Computed values

BiHgKS3 (space group No. 11) / r²SCAN+rVV10 shifted to the HSE06 gap / theoretical onset above band gap 0.05 eV / onset of direct absorption at 10 per μm 2.89 eV / direct absorption at 589 nm 0.00 per μm / efficiency of an ideal solar cell 0.5 μm thick by direct absorption 11.8 %
alpha-ThSi2-type Si2Sr / PET-OMat-S (machine-learned potential) / energy of formation -0.37 eV/atom; vs experiment: formation enthalpy = -120.9 kJ/mol (298 K, Knudsen effusion mass spectrometry and weight loss)
B2Bi5Ga2In (space group No. 160) / SCAN+rVV10 / density of states within about 0.2 eV of the Fermi level 0.181 states/eV per atom
Cs2Li3GaSe4 (space group Ibam) / r²SCAN+rVV10 shifted to the HSE06 gap / refractive index at 589 nm (along a) 2.20 / refractive index at 589 nm (along b) 2.21 / refractive index at 589 nm (along c) 2.19
AmFr2I6Na (space group No. 225) / r²SCAN+rVV10 / effective density of valence states at 300 K 1.6e+20 per cm³ / distance to the next valence band of its spin 0.00 eV / distance to the valence top of the other spin 0.41 eV
Fr3AmSb2O6 (space group P-3m1) / r2SCAN / sizes of spin moments (with spin-orbit coupling, Am) 5.28 μB / net spin moment (with spin-orbit coupling) 5.82 μB per formula unit
Ti3TaN4 (space group Pm-3m), dilute Si solute / r2SCAN (remark: it replaces Ta; with a chemical potential of -1.56 eV for the replaced atom) / heat of solution from its element 0.87 eV
Al10Ba3GeO20 (space group No. 12) / r2SCAN / electrons per atom (filled shells, Ge 4p) 1.0 / band centre from the valence band top (filled shells, Ge 4p) -4.26 eV / electrons per atom (filled shells, O 2p) 5.2 / band centre from the valence band top (filled shells, O 2p) -2.18 eV
Cl6Fe2Pd (space group No. 15) / r²SCAN+U+rVV10 / mean Bader basin volume (Fe) 13.3 Å³ / mean Bader basin volume (Pd) 17.4 Å³ / mean Bader basin volume (Cl) 28.4 Å³
HfNbTe4 (space group No. 10) / r²SCAN+rVV10 / energy of formation -0.71 eV/atom
Li2Se4SnU (space group No. 10) / HSE06 / theoretical band gap 1.20 eV
Bi2Ge3S6 (space group C2/m) / r2SCAN (remark: has imaginary modes; without LO-TO splitting) / top optical phonon 296 cm-1